First-principles data

Crystal; Space group; Case; Method; Remark; Result; experimental value
Mg3SeO6; R-3; -; r2SCAN; -; "rms displacement along one axis at 0 K (Mg) 0.049 Å; rms displacement along one axis at 0 K (Se) 0.030 Å; rms displacement along one axis at 0 K (O) 0.052 Å"; -
BaLi2SiO4; I-42m; in the unit cell of Li2BaGeO4; MACE-MPA-0 (machine-learned potential); -; bulk modulus 62 GPa; -
α-Zn2SiO4; -; -; r2SCAN; -; "energy above hull 0.0 meV/atom; cohesive energy 4.97 eV/atom; density 4.26 g/cm³"; density = 3.9 g/cm³ (willemite)
Mo5Ti; P-3m1; -; PBEsol; -; resistivity at 300 K 5.7 μΩ cm; -
Al3CuP2Se2; P-4m2; -; r2SCAN+rVV10; -; magnetic moment 0.00 μB/atom; -
C11H7ClFN3O; P-1; -; r2SCAN+rVV10; -; volume 10.3 Å³/atom; volume = 10.89 Å³/atom (180 K, diffraction)
C5H6Cl3GeN; P21/c; -; r2SCAN+rVV10; -; "quadrupole coupling size (Ge) 50.1 MHz; highest NQR line (Ge) 8.35 MHz"; -
CuSm2RbS4; Cmcm; -; r2SCAN; -; "field gradient Vzz (Rb) -1.93 ×10²¹ V/m²; field gradient's asymmetry (Rb) 0.14; quadrupole coupling size (Rb) 6.24 MHz; highest NQR line (Rb) 3.13 MHz; field gradient Vzz (Cu) -2.50 ×10²¹ V/m²; field gradient's asymmetry (Cu) 0.64"; -
Na2CuV2O4F6·2H2O; P21/c; -; r2SCAN; -; elastic constant (C46) -4.0 GPa; -
rock-salt CdO; -; -; BEEF-vdW, with its ensemble's spread; -; formation energy -1.07 eV/atom; formation enthalpy = -254.6 kJ/mol (298 K)
Hg3Sn2Se2Te3; C2/m; -; LDA; -; density of states within about 0.2 eV of the Fermi level 0.282 states/eV per atom; -
film of Sr2NBr(10-14) on BaSnO3(110); -; -; r2SCAN+rVV10 with HSE06 band edges; -; "valence offset (film less substrate) 2.50 eV; conduction offset (film less substrate) 2.80 eV"; -
NiGdGe3; Cmmm; -; r2SCAN; -; "shear modulus 70.4 GPa; Young's modulus 173 GPa; Poisson ratio 0.23; density 7.97 g/cm³; hydrostatic bulk modulus 104 GPa; universal anisotropy index 0.14"; -
SnZn2Rh4Mg; R-3m; -; r2SCAN; -; "unscreened plasma energy of free electrons 5.46 eV; least unscreened plasma energy over polarisations 5.30 eV; lowest plasmon 18.01 eV; plasmonic quality −ε1/ε2 at 633 nm 0.01; sunlight absorbed by an opaque piece 42 %; daylight through a 10 nm film 26 %"; -
SnHfO4; C2/m; -; r2SCAN+D3(BJ); -; lowest optical phonon at the zone centre (negative if imaginary) 78.38 cm⁻¹; -
BiPd8Sb2; P-1; -; r2SCAN; -; "elastic constant (C45) -4.7 GPa; elastic constant (C46) 0.6 GPa; elastic constant (C56) -0.5 GPa"; -
SnAg3Te3; R-3; -; r2SCAN+rVV10; -; "absorption of a small sphere in water (400 to 700 nm) 11 μm²/μm³; absorption of a small sphere in water (700 to 1350 nm) 5.6 μm²/μm³"; -
Na2Se3; Pnma; point defect P_Se, on the 4c site with fractional coordinates (0.38, 0.25, 0.2); r2SCAN with HSE06 band edges; -; "unpaired electrons (charge +1) 0.00; unpaired electrons (charge 0) 1; unpaired electrons (charge -1) 0.00"; -
Cd4MgTe5; R3m; -; r2SCAN and r2SCAN+rVV10; -; "largest Pockels coefficient 5.83 pm/V; largest n3r 106 pm/V; largest n3r over the permittivity along the field 10.9 pm/V"; -
Hg(CF3SO3)2·2H2O; P-1; -; r2SCAN+rVV10; -; computed band gap 4.18 eV; -
baddeleyite (ZrO2); -; Al_Zr-V_O; HSE06; at or just beyond a band edge in HSE06; "transition level above valence band (-1/-2) 5.25 eV; transition level below conduction band (-1/-2) -0.04 eV"; -
BaSiN2; I-42d; +0.8% biaxial strain in the (110) plane; BLYP; -; volume 15.6 Å³/atom; unstrained BaSiN2 (Cmce): volume = 15.09 Å³/atom (150 K, diffraction)
Zn2MgSc; Fm-3m; -; r2SCAN; -; "electrons per atom (filled shells, Sc 3d) 2.5; band centre from the Fermi level (filled shells, Sc 3d) -1.80 eV; electrons per atom (filled shells, Zn 3d) 10; band centre from the Fermi level (filled shells, Zn 3d) -7.58 eV"; -
SnZn; P-6m2; -; r2SCAN; -; "density 6.912 g/cm³; mean distance to the nearest neighbour 2.925 Å; lattice constant a 3.455 Å; lattice constant c 4.278 Å; mean distance from the Zn site to its 12 nearest neighbours 3.190 Å"; -